Compound	Space group	System	Functional	Remark	Result	measured
Mg2TiGeO6	#146	-	DFT-r2SCAN	-	hole mass (harmonic mean over directions) 1.604 m_e	-
defect chalcopyrite CdIn2Te4	#82	under uniaxial strain of +0.8% in the [001] direction	DFT (LDA)	-	hole mass (harmonic mean over directions) 0.148 m_e	-
PbSiCS	R3m	at 2 GPa	DFT-PBE	doubtful	hole mass (harmonic mean over directions) 0.815 m_e	-
ordered Ga0.5Al0.5P0.75Sb0.25	#6	-	DFT-PBEsol	-	hole mass (harmonic mean over directions) 0.307 m_e	-
wurtzite ZnO	P63mc	-	DFT-PBEsol	-	hole mass (harmonic mean over directions) 0.409 m_e; shear modulus (Hill average) 39.44 GPa; Young's modulus (Hill average) 108.6 GPa; elastic constant C11 203.1 GPa; elastic constant C12 126.8 GPa	hole mass = 0.59 m_e (wurtzite), shear modulus = 45.55 GPa (wurtzite, single crystal, 293 K, Hill average from single-crystal constants, ultrasonic pulse), Young's modulus = 124 GPa (wurtzite, Voigt average from measured single-crystal stiffnesses), C11 = 207 GPa (300 K), C12 = 121.1 GPa (single crystal, 300 K)
zinc-blende BeS	F-43m	-	DFT-PBE	-	hole mass (harmonic mean over directions) 0.455 m_e	-
Al3Sb2As	#156	-	DFT-r2SCAN	-	hole mass (harmonic mean over directions) 0.210 m_e	-
NaInO2	#166	under uniaxial strain of -0.75% in the [0001] direction	DFT-PBEsol	doubtful	hole mass (harmonic mean over directions) 1.416 m_e	-